First-principles data

Crystal & Space group & Case & Method & Remark & Result & experiment \\
\hline
InGaSb$_2$ & P3m1, trigonal & - & GGA-PBEsol & doubtful & elastic constant C13 23.57 GPa; elastic constant C33 98.24 GPa & - \\
hcp Y & P6$_3$/mmc, hexagonal & 4 GPa & GGA-PBEsol & - & elastic constant C13 34.76 GPa; elastic constant C33 101.4 GPa; elastic constant C44 25.59 GPa; Poisson's ratio (Hill average) 0.278; longitudinal speed of sound in a polycrystal 4.157 km/s; transverse speed of sound in a polycrystal 2.304 km/s & Y (P63/mmc) at ambient pressure: C33 = 76.9 GPa (295 K, measured values compiled by Hearmon), longitudinal speed of sound = 4.38 km/s, transverse speed of sound = 2.52 km/s; Y (hcp, P63/mmc) at ambient pressure: C44 = 24.31 GPa (single crystal, 300 K), Poisson's ratio = 0.258; Y (α, P63/mmc) at ambient pressure: C13 = 20 GPa (single crystal) \\
MoCoCu$_2$ & P4mm, tetragonal & - & GGA-PBEsol & - & elastic constant C13 175.6 GPa; elastic constant C33 248.3 GPa; elastic constant C44 134.4 GPa; Drude plasma energy (mean over directions) 4.986 eV; Drude plasma energy (in the basal plane) 5.572 eV; Drude plasma energy (along c) 3.532 eV & - \\
Al$_2$NP & R-3m, rhombohedral & - & GGA-PBE & - & elastic constant C13 87.86 GPa; elastic constant C33 312.9 GPa; elastic constant C44 73.24 GPa; Poisson's ratio (Hill average) 0.357; longitudinal speed of sound in a polycrystal 7.655 km/s; transverse speed of sound in a polycrystal 3.611 km/s & - \\
hexagonal close-packed Zr & - & 3 GPa & GGA-PBEsol & - & elastic constant C13 82.27 GPa; elastic constant C33 186.3 GPa; elastic constant C44 20.72 GPa; Poisson's ratio (Hill average) 0.373; longitudinal speed of sound in a polycrystal 4.620 km/s; transverse speed of sound in a polycrystal 2.079 km/s & Zr (P63/mmc) at ambient pressure: C13 = 65.4 GPa (single crystal, 300 K), Poisson's ratio = 0.35 (298 K, grade 702, commercial purity), longitudinal speed of sound = 4.65 km/s (polycrystal, 293 K); Zr (hcp, P63/mmc) at ambient pressure: C33 = 164.8 GPa (single crystal, 298 K), C44 = 32.14 GPa (single crystal, 298 K); Zr (hexagonal, P63/mmc) at ambient pressure: transverse speed of sound = 2250 m/s (298 K) \\
Ca$_3$Sb$_2$ & P-3m1, trigonal & - & GGA-PBEsol & - & elastic constant C13 29.23 GPa; elastic constant C33 35.60 GPa; elastic constant C44 24.50 GPa; Poisson's ratio (Hill average) 0.301; longitudinal speed of sound in a polycrystal 3.926 km/s; transverse speed of sound in a polycrystal 2.096 km/s & - \\
MgHgS$_2$ & P-4m2, tetragonal & - & PBE+D3 & - & elastic constant C13 54.40 GPa; elastic constant C33 62.56 GPa; elastic constant C44 21.66 GPa; Poisson's ratio (Hill average) 0.388; longitudinal speed of sound in a polycrystal 3.997 km/s; transverse speed of sound in a polycrystal 1.707 km/s & - \\
MgZn$_2$SeTe$_2$ & I-4m2, tetragonal & - & GGA-PBEsol & - & elastic constant C13 40.25 GPa; elastic constant C33 68.05 GPa; elastic constant C44 22.88 GPa; Poisson's ratio (Hill average) 0.329; longitudinal speed of sound in a polycrystal 3.880 km/s; transverse speed of sound in a polycrystal 1.957 km/s & - \\
ZnSiN$_2$ & R-3m, rhombohedral & - & GGA-PBEsol & - & elastic constant C13 103.4 GPa; elastic constant C33 502.8 GPa; elastic constant C44 65.18 GPa; Poisson's ratio (Hill average) 0.285; longitudinal speed of sound in a polycrystal 8.448 km/s; transverse speed of sound in a polycrystal 4.632 km/s & - \\
YHg2 & P6/mmm & - & GGA-PBEsol & - & elastic constant C13 46.08 GPa; elastic constant C33 88.91 GPa; elastic constant C44 29.48 GPa; Poisson's ratio (Hill average) 0.300; longitudinal speed of sound in a polycrystal 3.247 km/s; transverse speed of sound in a polycrystal 1.736 km/s & - \\
NbRuRhAl & P4mm, tetragonal & - & GGA-PBEsol & - & elastic constant C13 193.6 GPa; elastic constant C33 307.6 GPa; elastic constant C44 111.7 GPa; Poisson's ratio (Hill average) 0.321; longitudinal speed of sound in a polycrystal 6.139 km/s; transverse speed of sound in a polycrystal 3.154 km/s & - \\
IrCuAl$_2$ & P4/mmm, tetragonal & - & GGA-PBEsol & - & elastic constant C13 152.8 GPa; elastic constant C33 218.8 GPa; elastic constant C44 118.5 GPa; Drude plasma energy (mean over directions) 5.653 eV; Drude plasma energy (in the basal plane) 5.117 eV; Drude plasma energy (along c) 6.597 eV & - \\
ScInN2 & I-42d & - & GGA-PBEsol & - & elastic constant C13 126.3 GPa; elastic constant C33 176.1 GPa; elastic constant C44 68.11 GPa; Poisson's ratio (Hill average) 0.359; longitudinal speed of sound in a polycrystal 6.163 km/s; transverse speed of sound in a polycrystal 2.889 km/s & - \\
wurtzite CdS & - & 6 GPa & GGA-PBEsol & - & elastic constant C13 75.71 GPa; elastic constant C33 115.3 GPa; elastic constant C44 10.28 GPa; Poisson's ratio (Hill average) 0.438; longitudinal speed of sound in a polycrystal 4.426 km/s; transverse speed of sound in a polycrystal 1.466 km/s & CdS (P63mc) at ambient pressure: Poisson's ratio = 0.364 (isotropic average of measured elastic constants), longitudinal speed of sound = 4.25 km/s (single crystal, low temperature, resonant Brillouin scattering), transverse speed of sound = 1.76 km/s; CdS (hexagonal, P63mc) at ambient pressure: C13 = 46.2 GPa (single crystal), C44 = 14.7 GPa (single crystal, 293 K, ultrasonic); CdS (wurtzite, P63mc) at ambient pressure: C33 = 93.8 GPa (300 K) \\
TaVC$_2$ & P-3m1, trigonal & - & GGA-PBEsol & - & elastic constant C13 208.5 GPa; elastic constant C33 652.5 GPa; elastic constant C44 172.3 GPa; Drude plasma energy (mean over directions) 4.353 eV; Drude plasma energy (in the basal plane) 4.020 eV; Drude plasma energy (along c) 4.954 eV & - \\
TiNbN$_2$ & P-6m2, hexagonal & - & r²SCAN & - & elastic constant C13 109.6 GPa; elastic constant C33 789.7 GPa; elastic constant C44 135.0 GPa; Drude plasma energy (mean over directions) 3.325 eV; Drude plasma energy (in the basal plane) 3.679 eV; Drude plasma energy (along c) 2.470 eV & Ti0.5Nb0.5N (alloy, Fm-3m): plasma energy = 8.67 eV (film, ellipsometry), plasma energy = 8.57 eV (film, ellipsometry) \\
NbRhCoAl & P4mm, tetragonal & - & GGA-PBEsol & - & elastic constant C13 168.2 GPa; elastic constant C33 328.3 GPa; elastic constant C44 126.8 GPa; Drude plasma energy (mean over directions) 5.352 eV; Drude plasma energy (in the basal plane) 5.361 eV; resistivity times mean free path, ρλ (mean over directions) 8.736 10⁻¹⁶ Ω m² & - \\
Na$_6$SbBi & P-6m2, hexagonal & - & r²SCAN & - & elastic constant C13 3.99 GPa; elastic constant C33 48.10 GPa; elastic constant C44 8.85 GPa; Poisson's ratio (Hill average) 0.229; longitudinal speed of sound in a polycrystal 3.403 km/s; transverse speed of sound in a polycrystal 2.017 km/s & - \\
InAl3P4 & P-4m2 & - & GGA-PBEsol & - & elastic constant C13 63.10 GPa; elastic constant C33 116.8 GPa; elastic constant C44 54.19 GPa; Poisson's ratio (Hill average) 0.282; Vickers hardness (empirical estimate) 6.288 GPa; longitudinal speed of sound in a polycrystal 6.683 km/s & - \\
TiTaSi$_2$ & P4/mmm, tetragonal & - & GGA-PBEsol & - & elastic constant C13 44.50 GPa; elastic constant C33 359.0 GPa; elastic constant C44 17.25 GPa; Drude plasma energy (mean over directions) 4.424 eV; Drude plasma energy (in the basal plane) 4.350 eV; Drude plasma energy (along c) 4.570 eV & - \\
LaScO$_3$ & P-6m2, hexagonal & - & vdW-DF-C09 & - & elastic constant C13 49.17 GPa; elastic constant C33 346.5 GPa; elastic constant C44 22.57 GPa; Poisson's ratio (Hill average) 0.361; longitudinal speed of sound in a polycrystal 6.226 km/s; transverse speed of sound in a polycrystal 2.902 km/s & - \\
ordered In0.25Ga0.25Al0.5N & #111 & - & GGA-PBEsol & - & elastic constant C13 143.9 GPa; elastic constant C33 244.1 GPa; elastic constant C44 132.9 GPa; Poisson's ratio (Hill average) 0.280; Vickers hardness (empirical estimate) 14.01 GPa; longitudinal speed of sound in a polycrystal 7.657 km/s & - \\
ZrNbCN & P3m1 & - & GGA-PBEsol & - & elastic constant C13 148.0 GPa; elastic constant C33 572.4 GPa; elastic constant C44 126.4 GPa; Drude plasma energy (mean over directions) 3.660 eV; Drude plasma energy (in the basal plane) 3.045 eV; Drude plasma energy (along c) 4.652 eV & - \\
Cd3Mg3S5Se & P3m1 & - & GGA-PBEsol & - & elastic constant C13 41.10 GPa; elastic constant C33 89.80 GPa; elastic constant C44 14.91 GPa; Poisson's ratio (Hill average) 0.365; longitudinal speed of sound in a polycrystal 4.665 km/s; transverse speed of sound in a polycrystal 2.152 km/s & - \\
ZrTaGe2 (zirconium tantalum germanide) & No. 166 & - & GGA-PBE & - & elastic constant C13 109.8 GPa; elastic constant C33 168.2 GPa; elastic constant C44 102.9 GPa; Poisson's ratio (Hill average) 0.304; longitudinal speed of sound in a polycrystal 4.812 km/s; transverse speed of sound in a polycrystal 2.554 km/s & - \\
TaNbC & P3m1 & - & GGA-PBEsol & - & elastic constant C13 139.2 GPa; elastic constant C33 481.7 GPa; elastic constant C44 103.3 GPa; Drude plasma energy (mean over directions) 2.962 eV; Drude plasma energy (in the basal plane) 2.878 eV; Drude plasma energy (along c) 3.124 eV & - \\
chalcopyrite CuGaTe$_2$ & - & - & GGA-PBEsol & - & elastic constant C13 44.59 GPa; elastic constant C33 78.52 GPa; elastic constant C44 35.46 GPa; Poisson's ratio (Hill average) 0.296; longitudinal speed of sound in a polycrystal 3.902 km/s; transverse speed of sound in a polycrystal 2.102 km/s & longitudinal speed of sound = 3.817 km/s, transverse speed of sound = 2.12 km/s (by ultrasonic pulses) \\
MgZn$_2$O$_3$ & I-4m2, tetragonal & uniaxial [001] strain of +4.5% & GGA-PBEsol & - & elastic constant C13 116.9 GPa; elastic constant C33 178.7 GPa; elastic constant C44 65.49 GPa; energy relative to the unstrained cell 4.102 meV/atom; uniaxial stress, positive in tension 2.896 GPa; Poisson's ratio (Hill average) 0.363 & - \\
Pb$_3$CdS$_4$ & R-3m, rhombohedral & - & GGA-PBEsol & - & elastic constant C13 51.35 GPa; elastic constant C33 92.89 GPa; elastic constant C44 35.70 GPa; Poisson's ratio (Hill average) 0.320; longitudinal speed of sound in a polycrystal 3.692 km/s; transverse speed of sound in a polycrystal 1.898 km/s & - \\
B2NP & I-42d & - & GGA-PBEsol & - & elastic constant C13 125.5 GPa; elastic constant C33 462.1 GPa; elastic constant C44 258.0 GPa; Poisson's ratio (Hill average) 0.146; Vickers hardness (empirical estimate) 33.95 GPa; longitudinal speed of sound in a polycrystal 12.91 km/s & - \\
GeSi$_3$ & R3m, rhombohedral & - & GGA-PBEsol & - & elastic constant C13 39.43 GPa; elastic constant C33 182.9 GPa; elastic constant C44 53.76 GPa; Poisson's ratio (Hill average) 0.223; Vickers hardness (empirical estimate) 8.987 GPa; longitudinal speed of sound in a polycrystal 7.268 km/s & - \\
MgGeO$_2$ & R-3m, rhombohedral & - & GGA-PBEsol & - & elastic constant C13 96.36 GPa; elastic constant C33 277.9 GPa; elastic constant C44 54.10 GPa; Poisson's ratio (Hill average) 0.300; longitudinal speed of sound in a polycrystal 6.818 km/s; transverse speed of sound in a polycrystal 3.645 km/s & - \\